DFT results

r2SCAN0 predicts that orthorhombic GeS (Pnma) (on the r2SCAN+rVV10 structure) has a theoretical least direct gap of 2.49 eV. In experiments on it, the smallest direct gap is 1.6 eV (single crystal, room-temperature absorption).